r²SCAN+D4 run on Na3Ba2CaP2Sb (space group Amm2, no. 38) finished: hole mass (harmonic mean over directions) = 0.450 m_e, highest zone-centre vibration of the computed cell = 224.1 cm⁻¹, energy of mixing from Na3Ba3P2Sb and Na3Ca3P2Sb in the P-62m structure = 8.525 meV/atom
r²SCAN+SOC run on Pb6Cd2SeTe7 (space group Pm, no. 6), neutral vacancy on the Cd sublattice (next to 6 Te), 32-atom cell, from the pure elements (remark: doubtful: it includes the strain energy of another functional's geometry) finished: formation energy = 1.55 eV
r²SCAN+U+rVV10 run on CuSiO3 (space group Pbca, no. 61) finished: calculated band gap = 2.02 eV [experimental value: CuSiO3 (dehydrated dioptase, R-3): band gap = 3.52 eV (powder, 300 K, UV-VIS reflectance)]
r²SCAN run on TeO2 (space group C2, no. 5), +3% biaxial strain in the (100) plane, other dimensions held finished: lowest optical phonon at the zone centre (negative if imaginary) = 92.91 cm⁻¹, mean electronic relative permittivity = 4.294, long-wavelength refractive index (mean over directions) = 2.072 [experimental value: unstrained TeO2 (alpha, tetragonal paratellurite, P41212): electronic permittivity = 5.38 (single crystal, along c, 300 K, FT-IR reflectance); unstrained TeO2 (phase not stated): refractive index = 2.26 (single crystal, at 630 nm, anomalous Bragg diffraction geometry)]
r²SCAN run on MnIn2Cr2S6 (space group C2/m) finished: formation energy = -0.84 eV/atom
r²SCAN run on TaRuCo (space group P63/mmc), at 3 GPa finished: density of states within about 0.2 eV of the Fermi level = 0.595 states/eV per atom
r²SCAN+rVV10 run on C7H6CdN4S2 (space group P21/c, no. 14) finished: shear modulus = 8.2 GPa, Young's modulus = 21.2 GPa, Poisson ratio = 0.30, density = 2.12 g/cm³, hydrostatic bulk modulus = 16.4 GPa, universal anisotropy index = 2.0
r²SCAN+rVV10 run on Li3PmHo2Te6 (space group C2/m, no. 12) finished: nearest neighbours (Li–Te) = 2.98 Å, nearest neighbours (Ho–Te) = 3.06 Å, nearest neighbours (Pm–Te) = 3.13 Å